crystal & space group & case & experimental value & theory & remark & result \\
\hline
ordered Ba$_{0.5}$Ca$_{0.5}$N$_2$ & C2 & N-site O (site 2 of 2), 1 in every 16 substituted & - & DFT (PBEsol) & - & average DOS within approximately ±0.4 eV of the Fermi level 0.472 states/eV per atom \\
Ag8In2Sn & P-1 & - & - & DFT (PBEsol) & - & average DOS within approximately ±0.4 eV of the Fermi level 0.272 states/eV per atom \\
L12 CrPt$_3$ & - & - & ordered moment = 2.88 μB (for Cr, polarized neutron diffraction) & DFT (PBEsol) & - & average DOS within approximately ±0.4 eV of the Fermi level 1.085 states/eV per atom; DOS spin polarization near E$_F$ 58.55 %; largest on-site spin moment 2.693 μB \\
Sc2Zr3Ti3P4 & Pmn21 & 2 + 2 superlattice & - & DFT (PBEsol) & - & average DOS within approximately ±0.4 eV of the Fermi level 0.671 states/eV per atom \\
hexagonal magnesium diboride & - & Mg-site Mo, 1 in every 8 substituted & - & r2SCAN+rVV10 & - & average DOS within approximately ±0.4 eV of the Fermi level 0.296 states/eV per atom \\
Fe$_3$PdNi$_4$ & Pmma & neutral Pd-on-Fe antisite defect (site 1 of 3), cell size N$_{atoms}$ = 32 & - & DFT (r2SCAN) & - & average DOS within approximately ±0.4 eV of the Fermi level 0.664 states/eV per atom; DOS spin polarization near E$_F$ -58.45 %; total magnetic moment per cell 45.65 μB; largest on-site spin moment 3.155 μB \\
MgAu$_6$ & P4/mmm & neutral Au vacancy defect (8-fold site), cell size N$_{atoms}$ = 28 & - & vdW-DF-cx & - & average DOS within approximately ±0.4 eV of the Fermi level 0.266 states/eV per atom \\
CsCu4S3 & P4/mmm & - & - & DFT-LDA & - & average DOS within approximately ±0.4 eV of the Fermi level 0.504 states/eV per atom \\
Ir6Zn3ZrAl2 & Immm & +1.5% biaxial strain in the (100) plane & - & hybrid DFT (HSE06) & - & average DOS within approximately ±0.4 eV of the Fermi level 0.179 states/eV per atom; E$_{strain}$ 8.189 meV per atom; average of the two in-plane principal stresses (tension taken as positive) 5.984 GPa \\
TiPtSTe$_3$ & P3m1 & - & - & DFT (r2SCAN) & - & average DOS within approximately ±0.4 eV of the Fermi level 0.525 states/eV per atom; DOS spin polarization near E$_F$ 28.78 %; largest on-site spin moment 0.221 μB \\
rocksalt plutonium phosphide & - & - & ordered moment = 0.77 μB (NaCl type, for Pu, neutron diffraction) & DFT (PBEsol) & - & average DOS within approximately ±0.4 eV of the Fermi level 2.851 states/eV per atom; DOS spin polarization near E$_F$ 94.10 %; ω$_{max}$(Γ) of the simulation cell 251.9 cm-1; largest on-site spin moment 4.503 μB \\
Pd$_5$Al$_7$ & I4mm & - & - & SG4 & - & average DOS within approximately ±0.4 eV of the Fermi level 0.328 states/eV per atom \\
hexagonal tantalum heminitride & P-31m & Ta-site vanadium, 1 in every 18 substituted & - & hybrid DFT (HSE06) & - & average DOS within approximately ±0.4 eV of the Fermi level 0.287 states/eV per atom \\
Ru$_2$CuPtO$_8$ & Immm & (100) in-plane biaxial strain of -0.5% & - & DFT (r2SCAN) & - & average DOS within approximately ±0.4 eV of the Fermi level 0.590 states/eV per atom; E$_{strain}$ 0.513 meV per atom; average of the two in-plane principal stresses (tension taken as positive) -1.651 GPa \\
SrSi$_6$ & Cmcm & Si-site Ni (site 2 of 3), 1 in every 36 substituted & - & DFT (PBEsol) & - & average DOS within approximately ±0.4 eV of the Fermi level 0.286 states/eV per atom \\
SrCu & Pnma & - & - & BEEF-vdW & - & average DOS within approximately ±0.4 eV of the Fermi level 0.566 states/eV per atom \\
ordered Cs$_{0.75}$Na$_{0.25}$O$_2$ & C2/m & - & - & DFT-LDA & - & average DOS within approximately ±0.4 eV of the Fermi level 1.265 states/eV per atom \\
NbPdSi & Pnma & (010) in-plane biaxial strain of -1.2% & - & HSEsol+SOC & doubtful: the average over energy may be far from the value at the Fermi level itself, and can even change the other way & average DOS within approximately ±0.4 eV of the Fermi level 0.423 states/eV per atom \\
Y4ZrTa3As4 & C2/m & - & - & LAK & doubtful & average DOS within approximately ±0.4 eV of the Fermi level 0.588 states/eV per atom \\
MoNb$_2$N$_3$ & P6$_3$/mmc & - & - & vdW-DF3-opt2 & - & average DOS within approximately ±0.4 eV of the Fermi level 0.386 states/eV per atom \\
Ti2Cr2GaS8 & Imm2 & - & - & hybrid DFT (HSE06) & - & average DOS within approximately ±0.4 eV of the Fermi level 0.022 states/eV per atom; DOS spin polarization near E$_F$ 92.17 %; largest on-site spin moment 2.913 μB \\
YAu$_8$Al$_2$ & C2/m & - & - & hybrid DFT (HSE06) & - & average DOS within approximately ±0.4 eV of the Fermi level 0.246 states/eV per atom \\
iridium disulphide & Pa-3 & - & - & LDA+SOC & - & average DOS within approximately ±0.4 eV of the Fermi level 0.680 states/eV per atom \\
cubic BaFeO$_3$ & Pm-3m & - & - & DFT (r2SCAN) & - & average DOS within approximately ±0.4 eV of the Fermi level 0.158 states/eV per atom; largest on-site spin moment 3.405 μB \\
ordered Ta$_{0.5}$Nb$_{0.5}$Zn$_3$ & P4/mmm & - & - & HSEsol & - & average DOS within approximately ±0.4 eV of the Fermi level 0.280 states/eV per atom \\
BaSr3In4As2P2 & Cm & 2 + 2 superlattice & - & DFT-LDA & doubtful & average DOS within approximately ±0.4 eV of the Fermi level 0.298 states/eV per atom \\
SrCa$_2$Pt$_9$ & C2/m & - & - & HSEsol & - & average DOS within approximately ±0.4 eV of the Fermi level 0.432 states/eV per atom \\
ZrCuSiP & P4/nmm & - & - & MS0 & - & average DOS within approximately ±0.4 eV of the Fermi level 0.169 states/eV per atom \\
Ca$_6$Mg$_3$AgAu$_2$ & Cmmm & - & - & DFT (r2SCAN) & - & average DOS within approximately ±0.4 eV of the Fermi level 0.696 states/eV per atom; isotropic shear modulus μ (Hill approximation) 16.37 GPa; E$_{Hill}$ 42.21 GPa; ω$_{max}$(Γ) of the simulation cell 196.6 cm-1; enthalpy of mixing ΔH$_{mix}$ from the P4/mmm end members Ca$_2$MgAu and Ca$_2$MgAg -1.188 meV per atom; Poisson's ratio (Hill) 0.290 \\
Mn$_3$Fe$_3$Ge$_2$ & P-6m2 & - & - & DFT (r2SCAN) & - & average DOS within approximately ±0.4 eV of the Fermi level 0.724 states/eV per atom; DOS spin polarization near E$_F$ -34.11 %; largest on-site spin moment 3.418 μB \\
Zr2RuZn & P4/mmm & Os substituting for Ru, 1 in 8 & - & hybrid DFT (HSE06) & - & average DOS within approximately ±0.4 eV of the Fermi level 0.301 states/eV per atom \\
Ag3Zn4Al4 & P-1 & neutral Ag vacancy (next to 2 Ag, 5 Al and 5 Zn), 33-atom cell & - & DFT (r2SCAN) & - & average DOS within approximately ±0.4 eV of the Fermi level 0.300 states/eV per atom \\